Calculated properties

NiPt3B2 (C2/m) / DFT (r2SCAN) / average Bader volume per Ni atom: 9.8 Å3 / average Bader volume per Pt atom: 16.8 Å3 / average Bader volume per B atom: 6.2 Å3
monoclinic Am₄NiCu₃ (Pm) / DFT (r2SCAN) / Am-6d N(EF) per eV per Am atom: 0.63 / Am-5f N(EF) per eV per Am atom: 0.51 / Ni-3d N(EF) per eV per Ni atom: 0.51 / Cu-3d N(EF) per eV per Cu atom: 0.073
MnCrSnCl6 (Cc) / r2SCAN+U+rVV10 / modulus of the chromium nuclear quadrupole coupling e²Qq/h: 25.0 MHz / highest ν_NQR(Cr): 12.5 MHz / Sn-site Vzz: 4.35 ×10²¹ V/m² / Sn-site field-gradient asymmetry parameter: 0.69
hexagonal Pr₂Co₂I(0001) surface (P6₃/mmc), terminated by half a layer of I, with Pr beneath / r2SCAN+rVV10 / scalar surface stress ½ Tr f (positive if tensile): 0.2 N/m
C-type yttrium oxide, (Oᵢ + Al_Y) complex / hybrid DFT (HSE06) / metastable trap level Et − Ev (2+/+): 1.05 eV / metastable trap depth Ec − Et (2+/+): 4.60 eV / metastable trap level Et − Ev (+/0): 1.00 eV / metastable trap depth Ec − Et (+/0): 4.66 eV / metastable trap level Et − Ev (0/-): 3.10 eV / metastable trap depth Ec − Et (0/-): 2.56 eV
NaYSiO4 (Pnma) / DFT (r2SCAN) / calculated energy gap: 5.0 eV
monoclinic KAlGe₃O₈ (Cm) / hybrid DFT (HSE06) / calculated energy gap: 5.1 eV
monoclinic U₃Ta₂NbC₆ (C2/m) / DFT (r2SCAN) / net magnetic moment μ: 0.0 Bohr magnetons per atom
orthorhombic Rh₃Al (Pmmn) / SevenNet-0 (machine-learned potential) / atomic volume: 14 A^3/atom
monoclinic ordered CuBSe₁.₅S₀.₅ (C2) / DFT (r2SCAN) / formation energy from the elements: -0.2 eV atom⁻¹
monoclinic Mg₂Zr₃O₈ (C2/m) / PBE0 / lowest Γ-point phonon frequency excluding acoustic modes (imaginary reported as negative): 99.38 cm-1
BiCoRuO6 (P312), at 600 K / r2SCAN+U / 3rd-order/2nd-order force ratio in percent for thermal displacements with classical statistics: 22 / percent 4-phonon contribution to τ⁻¹ of heat-carrying phonons: 14 / wave-like tunneling share of κL in percent: 19
trigonal Ti₃MoGa₂ (P-3m1) / r2SCAN, quasi-harmonic to first order / r2SCAN-calculated average linear thermal expansivity at T = 300 K: 8.3 ppm/°C / linear thermal expansivity α averaged from 300 K to 1000 K using the r2SCAN meta-GGA: 8.9 ppm/°C / r2SCAN Grüneisen parameter γ at 300 K: 1.51 / r2SCAN thermal pressure coefficient at 300 K: 3.73 MPa/K / linear thermal expansion coefficient along the a axis at 300 K (r2SCAN): 7.8 ppm/°C / linear thermal expansion coefficient along the b axis at 300 K (r2SCAN): 7.8 ppm/°C
Mn3Ni24Sn5 (Pm-3m) / DFT (r2SCAN) / atomic volume: 12 A^3/atom
tetragonal CaAgInF₆ (P4₂nm) / DFT (r2SCAN) (remark: signs depend on the cell's orientation) / EO coefficient r13: 0.51 pm/V / EO coefficient r51: 0.50 pm/V / EO coefficient r33: -0.35 pm/V
L10 iron platinum / hybrid DFT (HSE06) / formation energy from the elements: -0.5 eV atom⁻¹; vs experiment: formation enthalpy -45.9 kJ/mol
Li2ZnCl4 (Pnma) / DFT (r2SCAN) / band center of the strongest IR absorption: 252 cm-1 / integrated intensity of the strongest infrared absorption band: 321 km/mol / total infrared intensity: 1773 km/mol / max. polar LO freq.: 370 cm-1
ScCa2BiO6 (R3), +3.38% shear strain between [0001] and [11-20] / DFT (r2SCAN) / energy relative to the unstrained structure: 3.463 meV per atom / shearing stress (τ): 2.478 GPa
CaPt2Zn5 (Immm) / DFT (r2SCAN) / intensity reflection coefficient at 450 nm: 65 % / intensity reflection coefficient at 550 nm: 73 % / intensity reflection coefficient at 633 nm: 70 % / intensity reflection coefficient at 650 nm: 71 %
cubic Ba₄Mo₆O₁₉ (I23) / a learned potential, quasi-harmonic to first order, on a structure that the potential relaxed and DFT didn't / αL (directional avg., 300 K, ML potential): 4.9 ppm/°C / average linear CTE (300–1000 K, MLIP): 5.8 ppm/°C / thermodynamic Grüneisen parameter at 300 K computed with a machine-learned interatomic potential: 0.73 / thermal pressure coefficient at 300 K from a machine-learning potential: 1.60 MPa/K / linear thermal expansion coefficient along the a axis at 300 K from a machine-learning potential: 4.9 ppm/°C / MLIP-predicted axial thermal expansion coefficient αb at 300 K: 4.9 ppm/°C
rhombohedral ordered Ba₀.₅Sr₀.₅Te₀.₅Se₀.₅ (R3m) / r2SCAN+rVV10 / first-neighbor distance r(Sr–Se): 3.20 Å / first-neighbor distance r(Ba–Se): 3.30 Å / first-neighbor distance r(Sr–Te): 3.32 Å
Sn2Hg3Se2Te3 (C2/m) / PET-OMAD-S (machine-learned potential) / G_Hill: 17.18 GPa / modulus of elasticity (Hill average): 46.42 GPa / VRH Poisson's ratio: 0.351 / longitudinal wave speed cL in a polycrystal: 2.946 km/s / polycrystalline transverse sound velocity: 1.411 km/s / θD^el: 158.3 K
RbLiMg2Cl6 (C2/c) / r2SCAN + spin-orbit coupling / electronic band gap at the r2SCAN+SOC level: 5.62 eV
orthorhombic AgMgIn₂Te₄ (Fmm2) / r2SCAN+rVV10 / volume-normalized absorption cross section of a small nanosphere in water (400–700 nm): 7.3 μm²/μm³ / volume-normalized absorption cross section of a small nanosphere in water (700–1350 nm): 7.6 μm²/μm³